{"formula": "SrAgMnTe3", "sg": "P21/m, monoclinic", "xc": "r2SCAN+rVV10", "bulk modulus [GPa]": 37}
{"formula": "Ni5Cu6", "sg": "C2/m", "xc": "r2SCAN meta-GGA", "electrons per atom (filled shells, Ni 3d)": 8.9, "band centre from the Fermi level (filled shells, Ni 3d) [eV]": -1.70, "electrons per atom (filled shells, Cu 3d)": 9.8, "band centre from the Fermi level (filled shells, Cu 3d) [eV]": -2.97}
{"formula": "Ca4Mn2O7", "sg": "Cmce, orthorhombic", "xc": "r2SCAN meta-GGA", "Neel temperature [K]": 206, "mean field temperature [K]": 402, "Curie Weiss temperature [K]": -411, "magnon bandwidth [meV]": 63, "fastest magnon speed [km/s]": 25, "slowest magnon speed [km/s]": 4.9}
{"formula": "RbTmS2(0001) deposited on AgGaSe2(101)", "xc": "r2SCAN+rVV10 with HSE06 band edges", "remark": "4f levels left out", "valence offset (film less substrate) [eV]": 1.28, "conduction offset (film less substrate) [eV]": 3.07}
{"formula": "ordered YTe0.5Se0.5", "sg": "R3m, rhombohedral", "xc": "r2SCAN+rVV10", "nearest neighbours (Y–Se) [Å]": 2.81, "nearest neighbours (Y–Te) [Å]": 3.11}
{"formula": "silver aluminum telluride", "sg": "I-42d, tetragonal", "case": "temperature: 300, mass of: Ag, mass: 197.0", "xc": "Boltzmann equation in r2SCAN+rVV10, with Ag's mass set to 197", "mean lattice thermal conductivity at 300 K by the Boltzmann equation in r2SCAN, with one element's mass changed [W/(m K)]": 1.03, "lattice thermal conductivity in its best direction at 300 K by the Boltzmann equation in r2SCAN, with one element's mass changed [W/(m K)]": 1.06, "lattice thermal conductivity in its worst direction at 300 K by the Boltzmann equation in r2SCAN, with one element's mass changed [W/(m K)]": 0.96, "ratio of the best direction's lattice thermal conductivity to the worst's at 300 K by the Boltzmann equation in r2SCAN, with one element's mass changed": 1.11, "mean lattice thermal conductivity with one isotope of each element at 300 K by the Boltzmann equation in r2SCAN, with one element's mass changed [W/(m K)]": 1.03, "mean width of the phonons, as a share of their frequency, at 300 K by the Boltzmann equation in r2SCAN, with one element's mass changed [%]": 3.07}
{"formula": "AgBi2InS5", "sg": "Cmc21, orthorhombic", "case": "negative charge carriers (e⁻)", "xc": "r2SCAN + spin-orbit coupling", "remark": "The undoped crystal's own electrons and holes change the coefficient by 10 μV/K or more up to 10¹⁸ per cm³ at 900 K, and the second set's often at heavier doping and lower temperature too. Those values hang on the gap, and on giving electrons and holes the same relaxation time. r2SCAN usually makes a gap too narrow. HSE06 gives these bands a gap of 1.51 eV", "Seebeck coefficient at 300 K (doping 1e+18 per cm³) [μV/K]": -478, "Seebeck coefficient at 300 K (doping 1e+19 per cm³) [μV/K]": -283, "Seebeck coefficient at 300 K (doping 1e+20 per cm³) [μV/K]": -115, "Seebeck coefficient at 300 K (doping 1e+21 per cm³) [μV/K]": -52}
{"formula": "MgHgSeS", "sg": "R3m", "case": "P on S's site", "xc": "r2SCAN+rVV10, against HSE06's band edges", "defect's deepest level, from the nearer band edge [eV]": 0.08, "defect's donor level, below the conduction-band bottom [eV]": 1.16, "dopant acceptor level above the valence-band top [eV]": 0.08}
{"formula": "Fr2NaBi", "sg": "P63/mmc, hexagonal", "xc": "r2SCAN+rVV10 shifted to the HSE06 gap", "refractive index at 589 nm (across c)": 2.40, "refractive index at 589 nm (along c)": 2.83}
{"formula": "wadsleyite (magnesium orthosilicate)", "xc": "rigid-ion Morse (force field)", "remark": "without LO-TO splitting", "highest zone-center phonon frequency [cm⁻¹]": 906, "lab value": "Mg2SiO4 (Fd-3m): highest zone-centre phonon = 834 cm⁻¹ (Raman)"}
{"formula": "diamond cubic silicon", "sg": "Fd-3m, cubic", "case": "Au_Si–Al_Si pair", "xc": "r2SCAN meta-GGA", "transition level above valence band (+1/0) [eV]": 0.06, "transition level above valence band (0/-1) [eV]": 0.42, "transition level above valence band (-1/-2) [eV]": 0.80}
{"formula": "zincblende chromium nitride", "xc": "r2SCAN meta-GGA", "states at the Fermi level [per eV per atom]": 0.31}